DFT results

| Compound | Symmetry | Method | Remark | Result | observed |
|---|---|---|---|---|---|
| a-Hf0.93La0.07OxNy (N/(N+O) = 0.35) | - | r2SCAN+rVV10 | a learned potential made the glass | k_min(300 K) in the Cahill-Pohl model 0.89 W/mK; Cahill minimum lattice thermal conductivity κ_min at high temperature 0.99 W/mK; longitudinal sound velocity vl 4.86 km/s; transverse sound velocity 2.47 km/s | - |
| C11H16O8 | P21 | r2SCAN+rVV10 | - | energy above the convex hull 243 meV per atom; atomization energy per atom 4.63 eV per atom; density 1.61 g/cc | - |
| Sc3Co2Pd | P4/mmm | PBEsol | - | magnetic moment per atom 0.07 μB per atom | - |
| MgCdZnTe3 | P1 | PBEsol | - | density 5.108 g/cc; mean nearest-neighbour distance 2.686 Å; a-axis length 7.729 Å; b lattice parameter 7.745 Å; c 7.762 Å; Te-site bond length averaged over the 4 nearest neighbours 2.743 Å | - |
| MgTi2O5(001) on top of AlSb(110) | - | r2SCAN+rVV10 with HSE06 band edges | - | valence band lineup (MgTi2O5 measured from AlSb) -3.87 eV; conduction band lineup (MgTi2O5 measured from AlSb) -0.97 eV | - |
| Hf4AuC2Bi | P-6m2 | r2SCAN | - | real relative permittivity (n² − k²) at 633 nm -3.0; imaginary permittivity ε″ at 633 nm 18 | - |
| PuH3 | P63/mmc | PBEsol+SOC | - | DOS within ~0.2 eV of EF 1.341 states/eV per atom; maximum local spin moment 4.407 μB; maximum absolute m_orb over all atomic sites 2.725 μB | - |
| Sc4AgZn3 | P4/mmm | r2SCAN | - | N_3d(EF) of Sc in states/(eV·Sc atom) 1.10; N_4d(EF) of Ag in states/(eV·Ag atom) 0.058; N_3d(EF) of Zn in states/(eV·Zn atom) 0.020 | - |
| α-NaAlO2 | - | r2SCAN+rVV10 | - | cell volume per atom 9.3 Å^3/atom | - |
| C14H18N2O5Zn | C2/c | r2SCAN | - | r2SCAN band gap before spin-orbit correction 2.43 eV | - |
| double perovskite Ba2NiMoO6 | Fm-3m | HSE06 | - | maximum absolute site-projected moment within Ni spheres 1.74 μB | ordered moment 2.04 μB (for Ni, by neutron diffraction, on a powder) |
| Cu4CrTiO6 | Cm | r2SCAN+U | - | density 5.42 g/cc; energy relative to competing phases 28 meV per atom | - |
| MgSc2SiN4 | I-42m | MACE-MPA-0 (machine-learned potential) | - | cell volume per atom 12.7 Å^3/atom | - |
| CsRb2I2Br | I4/mmm | r2SCAN+rVV10 | - | electron band mass 0.36 m_0 | - |
| Sc2Hf | C2/m | r2SCAN | - | Bader volume averaged over Sc sites 16.2 Å3; Bader volume averaged over Hf sites 38.9 Å3 | - |
| Ti4AlC2P | P-6m2 | r2SCAN | - | principal EFG component Vzz at the Al site -4.62 ×10²¹ V/m²; EFG asymmetry parameter η at the Al site 0.00; Al quadrupolar coupling magnitude 16.4 MHz; highest pure quadrupole resonance frequency of aluminum 4.91 MHz; principal EFG component Vzz at the C site 0.27 ×10²¹ V/m²; EFG asymmetry parameter η at the C site 0.00 | - |